Simulation summary

According to revPBE+D3, zinc-blende HgTe has an effective isotropic shear modulus μ of 11.2 GPa, an isotropic modulus of elasticity E of 30.7 GPa, an isotropic Poisson's ratio of 0.375, an elastic modulus C11 of 48.5 GPa, an elastic modulus C12 of 36.9 GPa and an elastic modulus C13 of 36.9 GPa. When it is measured, the shear modulus is 14.6 GPa (290 K, Hill average from single-crystal stiffnesses), the Young's modulus is 39.4 GPa (290 K, Hill average from single-crystal stiffnesses), the Poisson's ratio is 0.344 (isotropic average of measured elastic constants), the C11 is 54.1 GPa (300 K) and the C12 is 38.1 GPa (zincblende, 290 K).

According to RPBE, chalcopyrite As2SnZn has an effective isotropic shear modulus μ of 29.3 GPa, an isotropic modulus of elasticity E of 73.0 GPa, an isotropic Poisson's ratio of 0.245, an elastic modulus C11 of 73.8 GPa, an elastic modulus C12 of 34.5 GPa and an elastic modulus C13 of 34.4 GPa. In the lab, it shows a Young's modulus of 97.7 GPa.

According to optB86b-vdW, rock-salt PbTe has an effective isotropic shear modulus μ of 25.8 GPa, an isotropic modulus of elasticity E of 64.3 GPa, an isotropic Poisson's ratio of 0.247, an elastic modulus C11 of 120 GPa, an elastic modulus C12 of 3.5 GPa and an elastic modulus C13 of 3.5 GPa. In experiments on it, the shear modulus is 22 GPa (cubic, polycrystal, 293 K, isotropic average from single-crystal data), the Young's modulus is 54.1 GPa (rock salt, ultrasonic sound velocity), the Poisson's ratio is 0.28 (rock salt, ultrasonic sound velocity), the C11 is 107.95 GPa (single crystal, 303.2 K) and the C12 is 7 GPa (single crystal, 300 K).

According to rev-vdW-DF2, CaF2 (No. 225) has an effective isotropic shear modulus μ of 41.2 GPa, an isotropic modulus of elasticity E of 106 GPa, an isotropic Poisson's ratio of 0.289, an elastic modulus C11 of 163 GPa, an elastic modulus C12 of 44.0 GPa and an elastic modulus C13 of 44.0 GPa. When it is measured, the shear modulus is 42.7 GPa (298 K, ultrasonic pulse superposition), the Young's modulus is 103 GPa, the Poisson's ratio is 0.28 (fluorite), the C11 is 164.2 GPa (single crystal, 298 K) and the C12 is 46.55 GPa (fluorite, single crystal, 77 K, ultrasonic).

At the RPBE level, brucite H2MgO2 (remark: it relaxed far from the starting structure) shows an effective isotropic shear modulus μ of 12.9 GPa, an isotropic modulus of elasticity E of 31.0 GPa, an isotropic Poisson's ratio of 0.197, an elastic modulus C11 of 111 GPa, an elastic modulus C12 of 30.5 GPa and an elastic modulus C13 of 1.0 GPa. Experiment gives H2MgO2 (P-3m1) a shear modulus of 33.4 GPa (Brillouin elastic constants), a C11 of 156.7 GPa (brucite, trigonal, single crystal, 300 K, Brillouin scattering), a C12 of 44.4 GPa (brucite (CdI2-type, trigonal), single crystal, 300 K, Brillouin spectroscopy) and a C13 of 12 GPa (brucite, trigonal, single crystal, 300 K, Brillouin scattering).

According to HSEsol, hexagonal B2Re (No. 194) has an effective isotropic shear modulus μ of 310 GPa, an isotropic modulus of elasticity E of 731 GPa, an isotropic Poisson's ratio of 0.179, an elastic modulus C11 of 716 GPa, an elastic modulus C12 of 182 GPa and an elastic modulus C13 of 133 GPa. Experiment gives it a shear modulus of 273 GPa (hexagonal B2Re type, 295 K, resonant ultrasound spectroscopy), a Young's modulus of 642 GPa (polycrystal, 300 K, resonant ultrasound spectroscopy), a Poisson's ratio of 0.21 (hexagonal B2Re type, 295 K, resonant ultrasound spectroscopy), a C11 of 674 GPa (hexagonal B2Re type, 295 K, resonant ultrasound spectroscopy), a C12 of 192 GPa (hexagonal B2Re type, 295 K, resonant ultrasound spectroscopy) and a C13 of 185 GPa (295 K, resonant ultrasound spectroscopy).

According to HSE06+D3, 1T-Se2Ti (No. 164) has an effective isotropic shear modulus μ of 34.8 GPa, an isotropic modulus of elasticity E of 83.4 GPa, an isotropic Poisson's ratio of 0.199, an elastic modulus C11 of 130 GPa, an elastic modulus C12 of 26.9 GPa and an elastic modulus C13 of 19.4 GPa. Experimentally, it has a C11 of 120 GPa (trigonal, single crystal, inelastic neutron scattering) and a C12 of 42 GPa (trigonal, single crystal, inelastic neutron scattering).